Simulation summary

yavapaiite-type BaZr(PO4)2, mobile electrons by r2SCAN + SOC => thermoelectric power at 900 K and a carrier density of 1e+18 cm⁻³ -773 μV/K, thermoelectric power at 900 K and a carrier density of 1e+19 cm⁻³ -574 μV/K, thermoelectric power at 900 K and a carrier density of 1e+20 cm⁻³ -376 μV/K, thermoelectric power at 900 K and a carrier density of 1e+21 cm⁻³ -173 μV/K
bulk 2H-WS2 in #194, S-vacancy-assisted migration of S-site Se, q = 0 by r2SCAN (remark: At the highest saddle the closed shell isn't the lowest electronic state; If the spin changes on the way, to 2 unpaired electrons, the barrier in r2SCAN could be as low as 3.18 eV; If the spin changes on the way, to 2 unpaired electrons, the barrier in HSE06 could be as low as 3.23 eV) => migration energy in the (0 0 1) plane 3.32 eV, maximum E_saddle among steps that move the dopant 2.93 eV, upper-bound migration barrier for 3D percolation 5.48 eV
Ca2Cu3Si in #194 by r2SCAN => density of electronic states at εF 0.42 per eV per atom
CsKAuP in #11 by r2SCAN+rVV10 => electric field gradient (EFG) Vzz at cesium nuclei -7.96 ×10²¹ V/m², ηQ(Cs) 0.95, Cs quadrupolar coupling magnitude 0.661 MHz, highest Cs NQR frequency 0.128 MHz, electric field gradient (EFG) Vzz at potassium nuclei -0.79 ×10²¹ V/m², ηQ(K) 0.21
YPSe3S in #2 by r2SCAN+rVV10 shifted to the HSE06 gap => calculated blueshift of the absorption onset from the bandgap 0.62 eV, threshold energy for direct absorption of 10 per micrometer 3.34 eV, optical absorption coefficient for vertical transitions at a wavelength of 589 nm 0.00 per μm, ideal PCE at 0.5 μm absorber thickness (direct transitions only) 10.6 %
bcc Fe in #229 by r2SCAN => square root of the per-axis mean-square displacement (MSD) of Fe at 298 K 0.071 Å
FeGa4 in #229, (211)-oriented surface by r2SCAN => E_vac − EF 4.35 eV
SnGe2SeTe2 in #156 by LDA => lowest optical phonon frequency at Γ (imaginary shown as negative) 60.94 1/cm
KNdGeS4 in #4 by r2SCAN+rVV10 => B/G 1.68, longitudinal sound velocity vL 3.69 km s⁻¹, transverse sound velocity 2.13 km s⁻¹, vm 2.36 km s⁻¹, Debye temp. 238 K, κL,min 0.51 W/mK
BaMg11 in I41/amd by r2SCAN => density of electronic states at εF 0.31 per eV per atom
LiCa4In3 in R-3m by r2SCAN => crystal density 3.71 g/cm³, formation energy with respect to competing phases 6 meV per atom, energy of cohesion 2.62 eV per atom, DOS at EF 0.41 per eV per atom
V2RhC in #194 by r2SCAN => V/N 11.4 Å^3/atom
Mg8AgAu2 in #71 by r2SCAN => N(EF) including spin-orbit coupling 0.32 per eV per atom
EuZn2P2 in #164 by r2SCAN+D4 => total magnetic moment per atom 1.40 μB/atom [measured: saturation moment per atom = 1.4 μB (trigonal anti-La2O3 (CaAl2Si2) type, single crystal, in a saturating field, magnetisation versus field)]
RbNa2AlF6 in #14 by r2SCAN => E_hull 70 meV per atom, energy of cohesion 4.54 eV per atom, crystal density 3.26 g/cm³
amorphous HfWOx (Hf:W = 83:17) by r2SCAN+rVV10 (remark: a learned potential made the glass) => k_min(300 K) in the Cahill-Pohl model 0.80 W/mK, Cahill-Pohl lower limit to the thermal conductivity at high T 0.86 W/mK, longitudinal speed of sound 4.21 km s⁻¹, transverse sound velocity 2.25 km s⁻¹
Ta2NiSe4S2 in #12 by r2SCAN+rVV10 => N(EF) including spin-orbit coupling 0.17 per eV per atom
Ba2SrFe3O9 in P-3m1 by PBEsol+DMFT => highest long-lived on-site d-electron moment in the paramagnetic (PM) phase 3.820 Bohr magnetons, largest instantaneous d-shell moment m_inst 3.974 Bohr magnetons
YAl7N8 in Cm by r2SCAN => gravimetric heat capacity (T = 300 K) 0.661 J/(g K)
PbBe2(BO3)2 in #2 by r2SCAN => E_hull 61 meV per atom, energy of cohesion 6.10 eV per atom, crystal density 4.92 g/cm³, spin-orbit-corrected formation energy per atom -2.443 eV per atom
LaNi2ZnAl4 in #71 by r2SCAN => 3d orbital population per Zn atom (occupied states) 9.9, barycentre of the filled part of the Zn 3d band referenced to the Fermi energy -7.40 eV, 3p orbital population per Al atom (occupied states) 2.4, barycentre of the filled part of the Al 3p band referenced to the Fermi energy -3.23 eV
K2SnGeBr6 in #146 by r2SCAN + SOC => r2SCAN gap with SOC 1.63 eV
Hf5Ga in #65 by r2SCAN => V/N 20.7 Å^3/atom
Tl2HfSe3 in #11, (001)-oriented surface, half a layer of Tl termination above Se by r2SCAN+rVV10 => outward relaxation of surface Tl atoms relative to the slab center -0.18 Å
TiNb2N3 in #8 by HSE06 => calculated bandgap 0.00 eV
ordered In1.5Ga0.5O3 in #148, paired Ga-on-In and In-on-Ga antisites, charge: 0 by r2SCAN => energy cost of swapping two nearby atoms 0.68 eV
Ag4TeSe5 in Pm, (11-1) surface by r2SCAN+rVV10 => E_surf 0.40 J m-2
LiTi2O4 spinel by RPBE => length of lattice vector a 8.523 Å [measured: a = 8.391 Å (diffraction)]
CuCrS2 in R3m by HSE06 => calculated bandgap 1.54 eV [measured: CuCrS2 (R3m): band gap = 0.83 eV (nanostructure, UV-vis-NIR absorption)]
AgMgGaF6 in #163 by r2SCAN => r²SCAN bandgap excluding SOC 2.98 eV
TlBF4 in #62 by r2SCAN => highest polar LO phonon frequency 1152 1/cm
CuNiTe in C2/m by r2SCAN+rVV10 => calculated E_gap with SO coupling 0.00 eV